Computed values

1. Hg5Se4Te (space group R-3m): DFT (PBEsol) volume 23.6 Å³/atom
2. PdCu4Ga4 (space group I4/mmm): r2SCAN meta-GGA unscreened plasma energy of free electrons 8.07 eV, least unscreened plasma energy over polarisations 8.01 eV, lowest plasmon 15.19 eV, plasmonic quality −ε1/ε2 at 633 nm 0.91, sunlight absorbed by an opaque piece 24 %, daylight through a 10 nm film 24 %
3. NdTeCl (space group P4/nmm), at 300 K: r2SCAN+rVV10 lattice thermal conductivity (a) 4.8 W/(m K), lattice thermal conductivity (b) 4.8 W/(m K), lattice thermal conductivity (c) 3.6 W/(m K)
4. Cs4HTeBr (space group I4mm): r2SCAN+rVV10 volume 43.9 Å³/atom
5. Ni2In-type CaF2 (space group P63/mmc): HSE06 hybrid DFT electronic permittivity 2.32, refractive index 1.52, birefringence 0.051, reflectance below the gap 0.043, electronic polarisability 2.63 Å³ per formula unit [lab value: CaF2 (Fm-3m): size of the birefringence 0.0025 (evaporated film, from columnar microstructure, optic axis normal to film); CaF2 (fluorite, Fm-3m): electronic permittivity 2.05 (300 K, FT-IR reflectivity and transmittance with Lorentz fit); CaF2 (phase not stated): refractive index 1.434 (polycrystal, at 587.6 nm, hot-pressed, Irtran 3)]
6. Al7PAs5Sb (space group R3m): DFT (PBEsol) hole mass (harmonic mean over directions) 0.287 m_e, shear modulus (Hill average) 38.25 GPa, Young's modulus (Hill average) 97.14 GPa, elastic constant C11 128.3 GPa, elastic constant C12 44.50 GPa
7. Zn2AuGaTe4 (space group I-42m), at T = 300 K: r2SCAN+rVV10 lattice thermal conductivity 1.6 W/(m K), isotopically pure lattice thermal conductivity 1.6 W/(m K), lattice thermal conductivity in 100 nm grains 1.0 W/(m K), lattice thermal diffusivity 1.2 mm²/s, isochoric heat capacity 1.39 MJ/(m³ K), heat capacity weighted anharmonic linewidth percent of frequency 3.3
8. Ba2LaRuO6 (space group R-3): r2SCAN meta-GGA Curie Weiss temperature -183 K